{"formula": "Fe₂BaPAs", "sg": "I4mm, #107", "case": "+1.5% [100] uniaxial strain, lateral dimensions fixed", "xc": "DFT (r2SCAN)", "lowest ω_opt(Γ) (< 0 if imaginary) [1/cm]": 92.28}
{"formula": "GaP₀.₅Sb₀.₅–Zn₀.₁₂₅Mg₀.₈₇₅S heterointerface grown on GaAs(110)", "xc": "HSE06 + SOC", "remark": "this method failed a lab check: barrier for electrons", "conduction-band edge of Zn₀.₁₂₅Mg₀.₈₇₅S above that of GaP₀.₅Sb₀.₅ [eV]": 0.322}
{"formula": "Cd₃HgTe₄", "sg": "P-4m2, #115", "case": "Tm dopant on a Hg site (TmHg), defect formation energy minimized over growth conditions", "xc": "r2SCAN+rVV10 with HSE06 band edges", "defect formation energy at the valence band maximum (q = +1) [eV]": 0.34, "defect formation energy at the valence band maximum (q = 0) [eV]": 1.44}
{"formula": "tetragonal AlInAs₂(001) [zincblende (100)] on a cubic CuI(100) substrate, coincidence cell 2", "xc": "r2SCAN+rVV10 with dielectric-dependent hybrid r2SCAN band edges", "remark": "not checked against measurements", "valence-band edge of AlInAs₂ above that of CuI [eV]": 0.56, "conduction-band edge of AlInAs₂ above that of CuI [eV]": -0.78}
{"formula": "P42/mnm RuO2(110) on F-43m InSb(110)", "xc": "r2SCAN+rVV10", "shortest interatomic distance across the interface [angstrom]": 2.13, "potential step due to the interface dipole [eV]": 0.66}
{"formula": "6H-carborundum", "case": "Ti dopant on a Si site (TiSi), Wyckoff position 2b at (1/3, 2/3, 0.83), growth conditions that minimize the defect formation energy", "xc": "r2SCAN with HSE06 band edges", "defect formation energy at the valence band maximum (q = 0) [eV]": 2.26, "defect formation energy at the valence band maximum (q = -1) [eV]": 5.45, "defect formation energy at the valence band maximum (q = -2) [eV]": 9.02}
{"formula": "Al₈Cu₄Pr", "sg": "I4/mmm, #139", "xc": "DFT (r2SCAN)", "width of the hyperbolic region [eV]": 0.00, "mean imaginary dielectric constant ε₂ due to interband transitions at wavelengths of 800 to 2500 nm": 56}
{"formula": "YSc5Ir6", "sg": "Cmmm", "xc": "DFT (r2SCAN)", "imaginary part of the interband dielectric function at 0.5 eV": 86, "imaginary part of the interband dielectric function at 0.75 eV": 74, "imaginary part of the interband dielectric function at 1 eV": 63, "imaginary part of the interband dielectric function at 1.25 eV": 38, "imaginary part of the interband dielectric function at 1.5 eV": 23, "imaginary part of the interband dielectric function at 2 eV": 11}
{"formula": "GaPb₂NaI₆", "sg": "R3, #146", "xc": "r2SCAN+rVV10", "energy above the hull (EAH) [meV atom⁻¹]": 64, "cohesive energy E_c [eV/atom]": 2.66, "crystallographic density D_x [g/cm³]": 5.18, "SOC-corrected formation energy [eV/atom]": -0.694}
{"formula": "YFe2B2", "sg": "I4/mmm", "xc": "DFT (r2SCAN)", "log-log slope of magnetic moment versus volume": 0.11, "inverse volume compressibility [GPa]": 132}
{"formula": "Y3TaO7", "sg": "Cmcm", "case": "-2% biaxial strain in the (010) plane", "xc": "PET-OMat-S (machine-learned potential)", "atomic volume [A^3/atom]": 13.1, "experimental value": "unstrained Y3TaO7 (C2221): volume 13.17 Å³/atom (diffraction)"}
{"formula": "RhNiTiMg", "sg": "F-43m, #216", "xc": "DFT (r2SCAN)", "atomic volume [A^3/atom]": 14.0}
{"formula": "Sc4Co2NiGa", "sg": "R-3m", "xc": "r2SCAN + SOC", "magnetic anisotropy constant K [MJ/m³]": 0.026, "MCA energy [meV per magnetic atom]": 0.0072, "spin magnetization [T]": 0.16}
{"formula": "PtCo₂N", "sg": "Cmcm, #63", "xc": "DFT (r2SCAN)", "atomic volume [A^3/atom]": 10.8}
{"formula": "2H-tungsten(IV) selenide", "case": "La dopant on a W site (LaW)", "xc": "r2SCAN+rVV10 with HSE06 band edges", "remark": "further charges may be stable", "full width at half maximum of the emission band at room temperature for electron capture at charge 0 [eV]": 0.18}
{"formula": "Zr2Rh3Pt3", "sg": "Pmmm", "xc": "DFT (r2SCAN)", "formation enthalpy [eV/atom]": -0.97}
{"formula": "RhAg₇F₁₂", "sg": "R-3, #148", "xc": "DFT (r2SCAN)", "Rh-site V_zz [×10²¹ V/m²]": -3.86, "(V_xx − V_yy)/V_zz at the Rh site": 0.00}
{"formula": "Sr₇ZrB₆O₁₈", "sg": "R-3, #148", "case": "native O interstitial (Oᵢ)", "xc": "r2SCAN with HSE06 band edges", "remark": "further charges may be stable", "unpaired-spin count for q = 0": 0.00, "unpaired-spin count for q = -1": 1, "unpaired-spin count for q = -2": 0.00}
{"formula": "MoTaCsO₆", "sg": "Imma, #74", "xc": "DFT (r2SCAN)", "electron DOS effective mass [m_0]": 3.3, "electron effective density of states (Nc) at room temperature [cm^-3]": 1.5e+20, "energy separation between the two lowest conduction bands [eV]": 0.03, "effective mass of holes [m_0]": 2.3, "hole DOS effective mass [m_0]": 6.4, "N_V (300 K) [cm^-3]": 4e+20}
{"formula": "CrFeKF₆", "sg": "C2/c, #15", "xc": "r2SCAN+U", "energy above the hull (EAH) [meV atom⁻¹]": 13, "crystallographic density D_x [g/cm³]": 3.09}
{"formula": "MgTi2O5", "sg": "Cmc21", "xc": "DFT (r2SCAN)", "stiffness coefficient c44 [GPa]": 74.3, "stiffness coefficient c55 [GPa]": 103, "stiffness coefficient c66 [GPa]": 45.6}
{"formula": "UGaCsBr₆", "sg": "P-31c, #163", "xc": "r2SCAN+U", "energy above the hull (EAH) [meV atom⁻¹]": 112, "crystallographic density D_x [g/cm³]": 3.81}
{"formula": "CaBa₃Si₂", "sg": "Ibam, #72", "case": "at T = 600 K", "xc": "DFT (r2SCAN)", "phonon thermal conductivity along the a axis [W m⁻¹ K⁻¹]": 0.45, "κ_L along b [W m⁻¹ K⁻¹]": 0.55, "κ_ph ∥ c [W m⁻¹ K⁻¹]": 0.74}
{"formula": "HfZrO₄ (hafnium zirconate)", "sg": "Pc, #7", "case": "Sr dopant on a Hf site next to a Sr dopant on a Hf site (SrHf–SrHf), alloy with ordered site occupancy", "xc": "hybrid DFT (HSE06)", "remark": "the host may rearrange around Sr_Hf–Sr_Hf(+1); a lower state of Sr_Hf–Sr_Hf(+1) may be missing", "magnetic moment (q = +1) [Bohr magnetons]": 1}